Computed values

Compound & Space group & Case & Method & Remark & Result & lab value \\
\hline
half-Heusler LiAlSn & F4̄3m & - & r2SCAN meta-GGA & - & D_calc 3.85 g/cc; formation energy with respect to competing phases -12 meV/atom; cohesive energy 3.04 eV per atom & - \\
PtPdSe2S2 & - & sheet & AM05 & doubtful & hole effective mass (harmonic mean over directions) 2.216 m_e & - \\
rhombohedral Ba1 Br6 Tc1 & R3̄m & - & r2SCAN meta-GGA & - & r²SCAN-calculated μ_0M_s 0.00 T & - \\
tetragonal Ge2 Pd2 Sr1 & I4/mmm & - & DFT (PBEsol) & - & frequency of the lowest Γ-point optical mode (negative values denote imaginary frequencies) 58.02 cm^-1 & - \\
orthorhombic ordered Ba₀.₅Ca₀.₅ZrO₃(100) slab & Imm2 & 8.9 Å thick film & DFT (PBE) & - & computed bandgap energy 3.54 eV & - \\
hexagonal Ga4 In2 O9 & P6₃/mcm & - & an optimally tuned hybrid (PBE-based) & - & optimally tuned αSR 27.2 %; spread of the WF selected for tuning 0.99 Å² & - \\
B2 CoAl & Pm3̄m & under uniaxial strain of +1% in the [001] direction & EAM (force field) & - & strain-induced change in total energy 0.662 meV/atom; tension-positive uniaxial stress 1.957 GPa & - \\
orthorhombic Ba1 Cu4 S3 & Cmcm & - & r2SCAN meta-GGA & - & atomic volume 17.9 Å^3/atom & volume = 18.24 Å³/atom (diffraction) \\